First-principles data

When Ca3Pd [Pnma] is calculated with MACE-MPA-0 (machine-learned potential), the E_form is -0.4 eV per atom.
When Cr1 Cs1 P2 S1 Se6 [C2] is calculated with DFT-HSE06, the calculated E_gap is 2.5 eV.
We ran DFT-r2SCAN on the (110) surface of B2AsP [I-42d] and found that its surface energy γ is 1.8 J/m².
When Mg0.75Cd0.25Te (alloy, F-43m) is measured, the band gap is 2.8 eV (film). When ordered Mg0.75Cd0.25Te [P-43m] is calculated with DFT-r2SCAN, the calculated E_gap is 2.4 eV.